Simulation summary

With HSE06 + spin-orbit coupling, we obtain for holes in Zn(NH3)2Se4 (P21) a Seebeck coefficient at 900 K and a carrier concentration of 1e+18 cm⁻³ of 744 uV/K, a Seebeck coefficient at 900 K and a carrier concentration of 1e+19 cm⁻³ of 545 uV/K, a Seebeck coefficient at 900 K and a carrier concentration of 1e+20 cm⁻³ of 348 uV/K and a Seebeck coefficient at 900 K and a carrier concentration of 1e+21 cm⁻³ of 153 uV/K.

With r2SCAN, we obtain for V4WMn3 (P4/mmm) (remark: metallic, and in good metals electrons carry most of the heat) a Pugh ratio (K/G) of 1.20, a longitudinal speed of sound of 5.41 km s⁻¹, a shear sound velocity of 3.40 km s⁻¹, a mean sound velocity v_m of 3.74 km s⁻¹, a Debye characteristic temperature of 467 K and a minimum lattice thermal conductivity of 1.2 W m⁻¹ K⁻¹.

With PBEsol, we obtain for the (100) surface of MgLaNO (Pca21) (14.2 Å film) a calculated minimum direct band gap of 1.464 eV.

Calculations on Nb5WMn4 (P4/mmm) with r2SCAN yield an elastic constant C11 of 411 GPa, an elastic constant C12 of 148 GPa, an elastic constant C13 of 135 GPa, an elastic constant C33 of 424 GPa, an elastic constant C44 of 65.2 GPa and an elastic constant C66 of 66.9 GPa.

With r²SCAN+rVV10, we obtain for P63/mmc Be(0001) on P-3c1 Mg4Nb2O9(0001) a shortest interfacial contact distance of 2.70 Å and an interface dipole potential step ΔV of 0.271 eV.

With r2SCAN, we obtain for LiGa(CO3)2 (R-3) a basal-plane hole effective mass of 2.4 m₀ and a hole effective mass along the c axis of 23 m₀.

Calculations on ε-Cu3Sn (Pmmn) (+0.8% (001) biaxial strain) with r2SCAN yield an average volume per atom of 14 Å^3/atom. In the lab, unstrained Cu3Sn (Pmmn) shows a volume of 14.05 Å³/atom (diffraction).

With EV93, we obtain for Mg4GeTe3S2 (Cm) a directionally averaged hole effective mass (harmonic mean) of 0.153 m₀.

Calculations on a H interstitial next to a Ta-for-Hf substitution (H_i–Ta_Hf) in ferroelectric orthorhombic hafnium oxide with HSE06 (remark: some electrons of Ta_Hf–H_i(-5) may be the host's own; some electrons of Ta_Hf–H_i(-6) may be the host's own; Ta_Hf–H_i(-6) may not be converged) yield a charge-state transition level (6−/5−) referenced to the VBM of 5.73 eV and a charge-state transition level (6−/5−) under the CBM of 0.36 eV.

Calculations on Rb4AgAuBi2 (C2/m) with r²SCAN+rVV10 yield a mean net atomic charge of Rb from Bader analysis of 0.72 e, a mean net atomic charge of Ag from Bader analysis of -0.32 e, a mean net atomic charge of Au from Bader analysis of -0.73 e and a mean net atomic charge of Bi from Bader analysis of -0.92 e.

With r²SCAN with the RPA's correction, we obtain for Ca5Si3 (I4/mcm) an average E_f of a set of vacancies after RPA correction of 1.39 eV.

Calculations on ordered TlIn0.5Ga0.5Br2 (P2/m) with r²SCAN+rVV10 yield an electron effective mass along the b axis of 0.31 m₀, an electron effective mass along a direction 13° from [101] of 0.32 m₀ and an electron effective mass along a direction 12° from [10−1] of 0.33 m₀.

Calculations on MgZnNi4O8 (C2/m) with r²SCAN+U yield a magnitude of C_Q(Zn) of 9.15 MHz and a highest pure quadrupole resonance frequency of zinc of 2.51 MHz.

Calculations on ordered Rb1.5K0.5TlBr3 (C2/m) with r²SCAN+rVV10 shifted to the HSE06 gap yield a direct absorption onset at α = 1 μm⁻¹ of 4.60 eV, a calculated absorption onset relative to the band gap of 0.08 eV, a direct absorption onset at α = 10 μm⁻¹ of 5.05 eV, an optical absorption coefficient for vertical transitions at a wavelength of 589 nm of 0.00 per μm and a limiting efficiency of a 0.5-micrometre-thick solar cell based on the direct absorption spectrum of 0.0 %.

With r2SCAN, we obtain for ZnPO3F (P-1) a Zn 3d electron count per atom (filled states) of 9.9, an occupied Zn 3d band center relative to the valence band maximum of -3.91 eV, a P 3p electron count per atom (filled states) of 1.0, an occupied P 3p band center relative to the valence band maximum of -5.41 eV, an O 2p electron count per atom (filled states) of 5.2 and an occupied O 2p band center relative to the valence band maximum of -3.03 eV.

Calculations on MnPd3Au2Ni6 (Pmm2) with MACE-MPA-0 (machine-learned potential) yield a ΔH_f of 0.1 eV/atom.

With r2SCAN, we obtain for magnesium metaphosphate (C2/c) a VB1–VB2 splitting of 0.04 eV.

Calculations on a PtCoO2 (01-12)/MoGe2 (001) junction with r²SCAN+rVV10 yield a work of interfacial separation of 3.00 J/m2, a shortest interfacial contact distance of 2.02 Å and a Φ(PtCoO2) − Φ(MoGe2) of 0.66 eV.

Calculations on the (20-23) surface of InPb2Bi (P-6m2) with r²SCAN+rVV10 yield a γ_surf of 0.4 J/m2.

With PBEsol, we obtain for Ta3Ti3Ge2 (R-3) (2 + 2 superlattice) an average volume per atom of 16 Å^3/atom.

Calculations on La4AlSbN (Cmcm) with r²SCAN+rVV10 yield a volume magnetization μ_0M of 0.035 T and a spin polarization at E_F of 11 %.

Calculations on a neutral Fe-site vacancy (VFe) in FeCo5Ga2 (I4/mmm) (calculated in a cell of 32 atoms) with PBEsol yield a D(E) averaged from about 0.4 eV below to about 0.4 eV above E_F of 0.917 states/eV per atom, a spin polarization near the Fermi level of -50.80 %, a total spin moment per cell of 32.4 μ_B and a largest atomic spin magnetic moment of 2.739 μ_B.

Calculations on Na2TlMnCl6 (R3) with r²SCAN+U+rVV10 yield a mean Bader basin volume V_Bader of Na of 9.4 Å^3, a mean Bader basin volume V_Bader of Tl of 24.6 Å^3, a mean Bader basin volume V_Bader of Mn of 11.7 Å^3 and a mean Bader basin volume V_Bader of Cl of 32.3 Å^3.

Calculations on CdF2·2H2O (I-4m2) with r²SCAN+D4 yield a modulus of elasticity in shear of 20 GPa and an E of 53 GPa.